First-principles data

formula  space group  system  method  remark  result  experiment
Mg2SCl2  P-3m1  orbitals: Cl Mg S  r2SCAN+rVV10  -  energy of exfoliation 12.3 meV/Å²; relative Cl-s weight at the valence band edge of the isolated layer 0.0 %; Cl p contribution to the monolayer valence band maximum 2 %; relative Mg-s weight at the valence band edge of the isolated layer 0.0 %; relative S-s weight at the valence band edge of the isolated layer 0.0 %; S p contribution to the monolayer valence band maximum 97 %  -
Ir2AgNi  P4/mmm  -  DFT (LDA)  -  min. optical phonon freq. at Γ (imag. as negative) 115.7 1/cm  -
Cu  -  -  DFT-PBEsol  -  volumetric mass density 9.302 g/cm3; mean nearest-neighbour distance 2.522 Å; a 3.567 Å; average Cu-site bond length (12 nearest neighbors) 2.522 Å  density = 8.96 g/cm³ (fc cubic, 293 K), a = 3.61 Å (fcc, 298 K)
Gd3CoAl3Ge2  P-62m  -  DFT-r2SCAN  -  V/N 19.6 Å3/atom  -
NbCsN2  Fd-3m  -  DFT-r2SCAN  -  volumetric mass density 4.79 g/cm3; energy relative to competing phases 9 meV/atom; cohesion energy 5.18 eV per atom  -
Heusler Pd2HfAl  Fm-3m  -  PBEsol, Reuss's bound at 300 K  -  PBEsol Reuss bulk modulus KR at room temperature 164 GPa  -
Heusler Pd2LiGe  Fm-3m  -  DFT-r2SCAN  -  volumetric mass density 8.88 g/cm3; cohesion energy 4.00 eV per atom; D(EF) 0.41 per eV per atom  -
ZnRhGe  Pnma  -  DFT-r2SCAN  -  calculated band gap 0.00 eV  -
LiZr2GaAl4  P4/mmm  -  DFT-PBEsol  -  volumetric mass density 4.56 g/cm3; D(EF) 0.25 per eV per atom  -
HfNCl  Pmmn  sheet, 2 layers  PBE+D3(BJ)  -  cleaving energy 0.25 J/m²  -
cinnabar HgTe  P3121  -  r2SCAN+rVV10  -  V/N 30.8 Å3/atom  HgTe (F-43m): volume = 33.85 Å³/atom (diffraction)
Mo2AsB  P-6m2  at the lattice parameters of Mo2AsP  DFT-r2SCAN  -  near-Fermi-level density of states (DOS, window half-width ≈ 0.2 eV) 0.463 states/eV per atom; average vF 3.925 10⁵ m/s  -
Ir2BeZnSr4O12  P-1  -  DFT-r2SCAN  -  volumetric mass density 7.05 g/cm3; cohesion energy 5.10 eV per atom  -
ZrHf3N4  P-6m2  -  SevenNet-0 (machine-learned potential)  without LO-TO splitting  highest-frequency Γ mode without LO–TO splitting 630 1/cm  -
ScSbSi2Te6  R3  -  DFT-r2SCAN  -  conduction-band effective mass 1.39 m₀  -
Na2Se  Fm-3m  at the lattice parameters of Na2S  PBE+D3(BJ)  -  conduction-band effective mass 0.24 m₀  -